When L12 Ag3In is calculated with PET-MAD-S 1.6 (machine-learned potential), the atomic volume is 18 Å3/atom. Experimentally, Ag3In (Pm-3m) has a volume of 17.79 Å³/atom (diffraction). We ran r2SCAN meta-GGA on Ti(AsO4)F in C2/c, no. 15 and found that its electronic contribution to the dielectric constant is 3.92, its ionic contribution to the dielectric constant is 15.0, its refractive index (RI) is 1.98, its birefringence δ is 0.223, its sub-bandgap reflectance is 0.108 and its optical polarizability is 10.6 Å³ per formula unit. When Cu10SnGe in C2/m (at 6 GPa) is calculated with HISS, the atomic volume is 12 Å3/atom. When TiV2MoO10 in P21 is calculated with r2SCAN+rVV10, the formation energy is -2.6 eV atom⁻¹. When a dilute P solute in Ti5Ge3 in P63/mcm is calculated with r2SCAN meta-GGA (remark: it replaces Ge), the solution enthalpy at the solid solubility limit is 0.11 eV and the volume difference relative to the pure host is -4.4 Å³ per solute atom. We ran r2SCAN+rVV10 on Ba2GaTiS5 in Cmc2_1, no. 36 and found that its E_above_hull is 46 meV/atom, its cohesive energy of the solid is 4.90 eV atom⁻¹ and its mass per unit volume is 4.20 g/cm^3. When Rb3H3P2O8 in C2/m, no. 12 is calculated with r2SCAN meta-GGA, the avg. Bader charge (Rb) is 0.90 e, the avg. Bader charge (H) is 0.65 e, the avg. Bader charge (P) is 3.85 e and the avg. Bader charge (O) is -1.54 e. We ran r2SCAN+rVV10 on Mg5O4(OH)2 in P-3m1, no. 164 and found that its E_above_hull is 17 meV/atom, its cohesive energy of the solid is 4.95 eV atom⁻¹ and its mass per unit volume is 3.21 g/cm^3.